| crystal | space group | case | method | remark | result | observed |
|---|---|---|---|---|---|---|
| Ca₂Ni₃CuSi₂ | P3m1, no. 156 | Nᵢ⁰, 32-atom host supercell, chemical potentials taken from the elemental phases | SevenNet-0 (machine-learned potential) | - | defect formation energy -0.2 eV | - |
| La6ScIn5 | P2/m | - | r2SCAN meta-GGA | - | states at the Fermi level per eV per atom of its element (La 5d) 0.85; states at the Fermi level per eV per atom of its element (La 4f) 0.10; states at the Fermi level per eV per atom of its element (Sc 3d) 1.27; states at the Fermi level per eV per atom of its element (In 5s) 0.041; states at the Fermi level per eV per atom of its element (In 5p) 0.37 | - |
| Ca₄AsPF₂ | Pmm2, no. 25 | - | r2SCAN+D4 | - | volume 22 Å³ per atom | - |
| TiV₃Ga₂C₂ | P3m1, no. 156 | - | r2SCAN meta-GGA | - | states at the Fermi level 0.44 per eV per atom | - |
| Cd[B(OH)₄]₂·2H₂O | P2/c, no. 13 | - | r2SCAN+rVV10 | - | electrons per atom (filled shells, Cd 4d) 10; band centre from the valence band top (filled shells, Cd 4d) -5.42 eV; electrons per atom (filled shells, H 1s) 0.4; band centre from the valence band top (filled shells, H 1s) -6.13 eV; electrons per atom (filled shells, B 2p) 1.1; band centre from the valence band top (filled shells, B 2p) -5.22 eV | - |
| Ga2SeS | P-3m1 | sheet, 3 layers | PET-OMAD-S+D3(BJ) (machine-learned potential) | - | cleavage energy 0.5 J/m² | - |
| MgHg₂Se₃ | Imm2, no. 44 | Hgᵢ | r2SCAN+rVV10 with HSE06 band edges | further charges may be stable | transition level above valence band (+2/+1) 0.95 eV; transition level below conduction band (+2/+1) 0.02 eV; transition level above valence band (+1/0) 0.96 eV; transition level below conduction band (+1/0) 0.01 eV | - |
| SiTe₂ | P2₁/c, no. 14 | holes | HSE06 + spin-orbit coupling | - | highest power factor over relaxation time (900 K) 29 ×10¹⁰ W/(m K² s) | - |
| forsterite (Mg2SiO4) | Pnma | Si 2p core level, reference: silicon, in space group 227 | r2SCAN meta-GGA | - | binding energy from the valence band top 99.27 eV; binding energy shift 0.48 eV; initial state part of the shift -1.93 eV; screening part of the shift 2.41 eV | - |
| Ti6NiSn2 | P-62m | - | r2SCAN meta-GGA | - | volume 18 Å³ per atom | - |
| behierite (TaBO₄) | - | - | HSE06 hybrid DFT | - | volume 9 Å³ per atom | volume = 8.82 Å³/atom (diffraction) |
| C₂₂H₃₂N₄O₄ | P1̄, no. 2 | - | r2SCAN+rVV10 | - | computed least direct gap 3.50 eV | - |
| (101̄3)-oriented SnI₂ surface | P3̄m1, no. 164 | - | r2SCAN+rVV10 | - | surface energy 0.2 J/m² | - |
| TlUSeS₂ | Pmmn, no. 59 | - | r2SCAN+rVV10 | - | sizes of spin moments (with spin-orbit coupling, U) 1.13 μB; net spin moment (with spin-orbit coupling) 0.92 μB per formula unit | - |
| Ca₆In₅Ge | Cmmm, no. 65 | - | r2SCAN meta-GGA | - | energy of formation -0.6 eV per atom | - |
| (100)-oriented AuIn₈ surface | I4/mmm, no. 139 | film 9.8 angstroms in thickness | r2SCAN meta-GGA | - | density of states within about 0.2 eV of the Fermi level 0.354 states/eV per atom | - |
| CaHfPd₆ | P4/mmm, no. 123 | - | optB88-vdW | - | density of states within about 0.4 eV of the Fermi level 0.580 states/eV per atom | - |
| ScTaSbO₆ | P4₂nm, no. 102 | - | r2SCAN meta-GGA | - | permittivity at 633 nm (ε1) 6.2; permittivity at 633 nm (ε2) 3.6 | - |
| Rb₄B₉S₉ | P1̄, no. 2 | - | r2SCAN meta-GGA | - | electronic permittivity 3.38; ionic permittivity 3.51; refractive index 1.84; birefringence 0.082; reflectance below the gap 0.087; electronic polarisability 52.5 Å³ per formula unit | - |
| LiBiMgF₆ | P3̄1c, no. 163 | - | r2SCAN meta-GGA | - | energy above hull 24 meV/atom; cohesive energy 4.33 eV/atom; density 5.19 g/cm³; formation energy with spin-orbit coupling -3.052 eV/atom | - |
| BaAu₂ | I4₁/amd, no. 141 | - | EV93 | - | density of states within about 0.2 eV of the Fermi level 0.394 states/eV per atom | - |
| Fr2AmF6 | P-3m1 | - | r2SCAN meta-GGA | - | energy above hull 0.0 meV/atom; density 6.82 g/cm³; formation energy with spin-orbit coupling -3.391 eV/atom | - |
| SeS | C2, no. 5 | - | r2SCAN and r2SCAN+rVV10 | signs depend on the cell's orientation | ions' part of the Pockels coefficient (r61) 0.79 pm/V; ions' part of the Pockels coefficient (r12) 0.55 pm/V; ions' part of the Pockels coefficient (r63) 0.03 pm/V; ions' part of the Pockels coefficient (r41) 0.71 pm/V; ions' part of the Pockels coefficient (r22) 0.90 pm/V; ions' part of the Pockels coefficient (r52) -0.23 pm/V | - |
| La₂GaSe | R3̄m, no. 166 | - | r2SCAN+SOC | doubtful | mean Fermi velocity 4.333 10⁵ m/s | - |
| Sr₃PoO₆ | P2₁/c, no. 14 | - | r2SCAN shifted to the HSE06 gap | - | refractive index at long wavelengths 1.91; electronic permittivity 3.64; refractive index at 589 nm 1.96; birefringence at long wavelengths 0.019; birefringence at 589 nm 0.020; Abbe number 24 | - |
| Ca2Cd3Se4Te | Cm | +0.75% uniaxial strain along [100] | HSE06 hybrid DFT | - | volume 26 Å³ per atom | - |
| Ni₃Pt₃Rh₄Ir₂O₁₈ | P3, no. 143 | - | r2SCAN+U | - | volume 11 Å³ per atom | - |
| melt-quenched amorphous Sb₀.₂₇P₀.₀₇Te₀.₆₆ | - | - | r2SCAN meta-GGA | a learned potential made the glass | static dielectric constant 44.893 | - |
| CrNi4 | I4/m | - | PBEsol+DMFT | - | largest lasting moment of a d shell in the paramagnet 0.895 μB; largest instantaneous moment of a d shell 2.316 μB; mass enhancement of the quasiparticles 1.779 | - |
| Mo0.75W0.25Te2 on PtSeTe | - | - | r2SCAN+rVV10 | - | binding energy 15.7 meV/Å²; spacing 3.87 Å; interface dipole -0.0682 eV | - |
| Rh₃InC | Pm3̄m, no. 221 | - | r2SCAN meta-GGA | - | energy of formation -0.2 eV per atom | - |
| Cu₂ScAlSe₄ | I4̄2m, no. 121 | (001) biaxial strain, ε = +1.5% | vdW-DF3-opt1 | - | energy relative to the unstrained cell 1.903 meV/atom; mean in-plane stress, positive in tension 0.978 GPa | - |